{"compound": "SrInGeH", "space_group": "P3m1", "method": "r2SCANh", "calculated lowest direct bandgap [eV]": 1.32, "mass per unit volume [g/cm3]": 5.25, "decomposition energy (negative if stable) [meV/atom]": 1}
{"compound": "ZnZrNI3", "space_group": "Pmmn", "method": "DFT-HSE06", "calculated lowest direct bandgap [eV]": 1.76, "calculated band gap including spin-orbit coupling [eV]": 1.55}
{"compound": "BaBe2As2", "space_group": "I4/mmm", "method": "r2SCAN+rVV10", "calculated lowest direct bandgap [eV]": 0.48}
{"compound": "SrZn2O3", "space_group": "Immm", "method": "DFT-HSE06", "calculated lowest direct bandgap [eV]": 3.65}
{"compound": "CsBaMoF6", "space_group": "F-43m", "method": "r2SCAN+U", "calculated lowest direct bandgap [eV]": 4.46}
{"compound": "CsLa2CuSe4", "space_group": "Cmcm", "method": "DFT-HSE06", "calculated lowest direct bandgap [eV]": 1.85}
{"compound": "LiBiO2", "space_group": "Ibam", "method": "DFT-HSE06", "calculated lowest direct bandgap [eV]": 3.20}
{"compound": "VO(PO4)", "space_group": "P-1", "method": "DFT-HSE06", "calculated lowest direct bandgap [eV]": 3.80}
{"compound": "NaBa2VO5", "space_group": "P2_1/m", "method": "r2SCANh", "calculated lowest direct bandgap [eV]": 3.12, "mass per unit volume [g/cm3]": 4.79}
{"compound": "Fr2ZrAs2", "space_group": "Pn-3m", "method": "DFT-HSE06", "calculated lowest direct bandgap [eV]": 0.72}
{"compound": "Cu2S", "space_group": "Fm-3m", "method": "DFT-HSE06", "calculated lowest direct bandgap [eV]": 0.34, "experiment": "Cu2S (γ): smallest direct gap 1.83 eV (film, 300 K, transmission and reflection)"}
{"compound": "CuSiO3", "space_group": "Pmma", "method": "DFT-HSE06", "calculated lowest direct bandgap [eV]": 4.56, "experiment": "CuSiO3 (dehydrated dioptase, R-3): band gap 3.52 eV (powder, 300 K, UV-VIS reflectance)"}
{"compound": "YSb2O4Cl", "space_group": "P4/mmm", "method": "DFT-HSE06", "calculated lowest direct bandgap [eV]": 2.43}
{"compound": "Rb2GeBr2Cl2", "space_group": "I4/mmm", "method": "DFT-HSE06", "calculated lowest direct bandgap [eV]": 1.58}
{"compound": "monoclinic DyNiO3", "method": "r2SCAN+U", "remark": "4f levels left out", "calculated lowest direct bandgap [eV]": 0.51}
{"compound": "KSbSe2S", "space_group": "P21", "method": "r2SCAN+rVV10", "calculated lowest direct bandgap [eV]": 1.31}